Simulation summary

| Crystal | Symmetry | Case | experimental value | Functional | Result |
|---|---|---|---|---|---|
| MgSc2SnO6 (magnesium scandium tin oxide) | R3 | - | - | HSE | calculated E_g^dir 5.57 eV; calculated band gap in the presence of spin-orbit coupling 5.56 eV; calculated minimum direct band gap with spin-orbit coupling 5.56 eV |
| Pd6AuGe (palladium gold germanide) | P4/mmm | - | - | r²SCAN | cell volume per atom 15.2 Å^3/atom |
| Sr-Ru-Ga compound SrRu2Ga5 | Immm | at the lattice parameters of SrCo2Ga5 | - | GGA-PBEsol | electronic DOS in a window of about ±0.2 eV centered on the Fermi energy 0.465 states/eV per atom |
| Ag4CdSi2S7 | Cc | interstitial H, in the growth that favours it most | - | r2SCAN with HSE06 band edges | formation energy in the +1 charge state with the Fermi level at the valence band maximum 0.30 eV; formation energy in the -1 charge state with the Fermi level at the valence band maximum 2.92 eV |
| Ca2GeP2 | Cmc21 | - | - | r²SCAN | energy above the ground-state hull 89 meV/atom; E_coh 3.90 eV atom⁻¹; ρ 3.17 g/cm^3 |
| Fe-Pd-Pt compound Fe3Pd3Pt2 | Cmmm | - | - | r2SCAN + spin-orbit coupling | magnetization due to electron spin 1.21 T |
| RbCu2VS4 (rubidium copper vanadium sulfide) | Ama2 | - | - | r²SCAN | r2SCAN Boltzmann-transport lattice thermal conductivity κ_l along the best-conducting direction at 300 K 1.31 W m-1 K-1; relative increase in r²SCAN κ_lat at T = 300 K on removing phonon-isotope scattering 0.63 % |
| SrBi2TiO6 | R3 | - | - | GGA-PBEsol | ΔH_f -2.18 eV atom⁻¹ |
| Cs3RbF4 | I4/mmm | - | - | r²SCAN | ΔH_f -2.85 eV atom⁻¹ |
| C4H16CaCl2N8O4 | P21/c | - | - | r2SCAN+rVV10 | mean atoms-in-molecules (AIM) basin volume for Ca 12.2 Å³; mean atoms-in-molecules (AIM) basin volume for C 3.9 Å³; mean atoms-in-molecules (AIM) basin volume for O 16.5 Å³; mean atoms-in-molecules (AIM) basin volume for N 16.7 Å³; mean atoms-in-molecules (AIM) basin volume for H 3.1 Å³; mean atoms-in-molecules (AIM) basin volume for Cl 34.5 Å³ |
| Ti5Te8 | C2/m | neutral Te vacancy (site 1 of 3), 26-atom cell | - | r2SCAN+SOC | electronic DOS in a window of about ±0.4 eV centered on the Fermi energy 0.857 states/eV per atom |
| RaTi(BO3)2 | R-3m | - | - | r²SCAN | electron eff. mass (ab plane) 1.5 m₀ |
| Ga2Al2As3P | R3m | - | - | DFT-LDA | calculated lowest direct band-gap energy E_dir 1.067 eV |
| Sc-Ti-Rh compound ScTi3Rh12 | P4/mmm | - | - | r²SCAN | Sc-site V_zz 0.22 ×10²¹ V/m²; scandium electric field gradient (EFG) asymmetry parameter 0.00; abs(C_Q) for Sc 1.18 MHz; frequency of the uppermost Sc NQR line 0.254 MHz |
| Sr3LaY3Te8 | R-3m | - | - | r2SCAN+rVV10 | volume-normalised absorption cross-section of a small spherical particle in water over 400–700 nm 5.8 μm²/μm³; volume-normalised absorption cross-section of a small spherical particle in water over 700–1350 nm 10 μm²/μm³ |
| Fr2VS2 (francium vanadium sulfide) | Ibam | - | - | r2SCAN+rVV10 | c-axis electron effective mass 1.3 m₀; electron effective mass along the b axis 1.4 m₀; electron effective mass along a 2.6 m₀ |
| Mo3Se4 (molybdenum selenide) | R-3 | boron-on-selenium substitution (B_Se) (3-fold site), 1/16 substitution | - | MACE-MPA-0 (machine-learned potential) | energy of substitution 3.05 eV |
| Zn-In-Ga compound ZnIn2Ga2 | R-3m | - | - | r²SCAN | average interband ε₂ between 800 and 2500 nm 77 |
| A15 V3Pd | - | [110], [001] shear strain component = +2.4% | unstrained V3Pd (A15, Pm-3n): band gap 0 eV (a metal, no gap) | r2SCAN+SOC | calculated E_gap 0.00 eV |
| CeCuAsH | P-3m1 | - | - | HSE | calculated E_gap 0.06 eV |
| RbK3ZnSb2 (rubidium potassium zinc antimonide) | P63/mmc | - | - | r²SCAN | E_g (r2SCAN, no SOC) 1.48 eV |
| ZnBa2CuO4 (zinc barium copper oxide) | P4/mmm | - | - | GGA-PBEsol | calculated E_gap 0.00 eV |
| Rb2RuCl2F4 | C2/m | - | - | r2SCAN+rVV10 | mean Bader charge on rubidium atoms 0.90 e; mean Bader charge on ruthenium atoms 1.94 e; mean Bader charge on chlorine atoms -0.53 e; mean Bader charge on fluorine atoms -0.67 e |
| Heusler ZrAu2In | Fm-3m | - | volume 19.05 Å³/atom (diffraction) | SevenNet-l3i5 (machine-learned potential) | cell volume per atom 20.0 Å^3/atom |